Within DFT-HSE06, the v(Ti)^{×} defect (site 1 of 3) in PdTa2Ti5 in #42 (32 atoms/cell) is found to have a density of states within about 0.4 eV of the Fermi level of 0.902 states/eV per atom.

Li3VO4·6H2O in #146 was studied in DFT-r2SCAN, where its energy above hull equals 5 meV/atom, its cohesive energy equals 4.04 eV/atom and its density equals 1.76 g/cm³.

Within DFT-r2SCAN, Sm2Mn3Cu9P7 in P-6 is found to have a volume of 14.3 Å³ per atom. As measured, Sm2Mn3Cu9P7 (P-6) has a volume of 14.62 Å³/atom (173 K, diffraction).

Within DFT-PBEsol, TaPdNi2 in P4/mmm is found to have a density of states within about 0.2 eV of the Fermi level of 1.254 states/eV per atom and a mean Fermi velocity of 1.975 10⁵ m/s.

AgEuF6Fr2 in #225 was studied in DFT-r2SCAN, where its largest spin moment within a sphere equals 5.94 μB.

Within r²SCAN with HSE06 band edges, Ba on K's site in K2LiGaF6 in Fm-3m (in the growth that favours it most) is found to have a formation energy with Fermi level in mid gap of -0.97 eV.

LiO6RbV2 in #15 was studied in DFT-r2SCAN, where its mean Bader charge (Rb) equals 0.89 e, its mean Bader charge (Li) equals 0.91 e, its mean Bader charge (V) equals 2.27 e and its mean Bader charge (O) equals -1.06 e.

Within r²SCAN+rVV10, BaSb2Sn in #140 is found to have a band centre from the Fermi level (filled shells, Sb 5s) of -8.81 eV, an electrons per atom (filled shells, Sb 5p) of 3.9 and a band centre from the Fermi level (filled shells, Sb 5p) of -2.05 eV.

Within DFT-r2SCAN, CoMg2Sn in #194 is found to have a log moment slope with log volume of 5.57 and a hydrostatic bulk modulus of 69.5 GPa.

Within DFT-r2SCAN, Ag2Mg3Y in #191 is found to have a permittivity at 633 nm (ε1) of -7.1 and a permittivity at 633 nm (ε2) of 13.

Within r²SCAN+U+rVV10 shifted to the HSE06 gap, F5H8N2Ti in #62 is found to have a refractive index at 589 nm (along a) of 1.52, a refractive index at 589 nm (along b) of 1.48 and a refractive index at 589 nm (along c) of 1.49.

Within r²SCAN with HSE06 band edges, the Mg(i) defect in wurtzite GaN in #186 (remark: further charges may be stable) is found to have a transition level above valence band (+2/+1) of 3.09 eV, a transition level below conduction band (+2/+1) of 0.11 eV, a transition level above valence band (+1/0) of 3.17 eV and a transition level below conduction band (+1/0) of 0.03 eV.